Calculated properties

K2NbO6Ta [#160] / PBEsol / electronic permittivity 5.56 / lowest optical vibration at Γ 132 cm⁻¹ / highest vibration at Γ, with the longitudinal shift 901 cm⁻¹ / static birefringence 2.39 / lowest polar vibration 132 cm⁻¹
Ca4F7 [Immm] / the Bethe-Salpeter equation (on r²SCAN's bands) / binding energy of the lowest singlet exciton by the Bethe-Salpeter equation 0.887 eV / height of the first bright exciton above the lowest singlet 0.000 meV / separation of the lowest singlet from the first that isn't dark 0.000 meV / total oscillator strength of the first bright exciton 1.53 per nm³ / best-polarised oscillator strength of the first bright exciton 4.6 per nm³ / height of the lowest singlet exciton above the lowest triplet 1620.8 meV
K2FeGaTe4 [I-42m] / HSE06 / computed least direct gap 1.68 eV
B2NP [#8] / LDA / volume 9.5 Å³ per atom
BiInSe3 [#160] / HSE06 / computed band gap 1.35 eV [measured: BiInSe3 (alloy, R-3m): band gap 0.85 eV (film, optical)]
CuPbY [#186] / PBEsol with the coupling to phonons / Sommerfeld coefficient γ 1.09 mJ/(mol K²)
AlGaN3Sc [#156] / PBEsol / lowest optical phonon at the zone centre (negative if imaginary) 135.2 cm⁻¹ / mean electronic relative permittivity 7.967 / long-wavelength refractive index (mean over directions) 2.822 / birefringence (extraordinary less ordinary index) -0.056
As2KNi2 [#139] / r²SCAN / density 5.06 g/cm³ / energy above competing phases 16 meV/atom / cohesive energy 3.62 eV/atom / states at Fermi level 0.53 per eV per atom
Fe6Mn4O13 [#217] / r²SCAN+U / largest atomic moment 4.06 μB / magnetisation 0.00 T / lead of parallel spins over the best other order -244.5 meV per magnetic atom
BHfNTi [#63] / r²SCAN / volume 11.1 Å³ per atom
AsF5Mn4 [#5] / r²SCAN+U / density 4.52 g/cm³ / energy above competing phases 45 meV/atom
CNZr2 [#12], uniaxial strain ε = -2.4% along [010] / revPBE / density of states within about 0.4 eV of the Fermi level 0.279 states/eV per atom